Calculations on tetragonal CoTl8O in P4/nmm with r²SCAN yield a cell volume per atom of 26.8 Å^3/atom.

With r2SCAN+rVV10, we obtain for CsBrClF in P4mm a cell volume per atom of 30.9 Å^3/atom.

With MACE-MPA-0 (machine-learned potential), we obtain for rhombohedral AlBP2 in R3m a cell volume per atom of 16.1 Å^3/atom.

With AM05, we obtain for cubic ScCl3 in Pm-3m a cell volume per atom of 30.2 Å^3/atom. Experimentally, ScCl3 (R-3) has a volume of 26.11 Å³/atom (293 K, diffraction).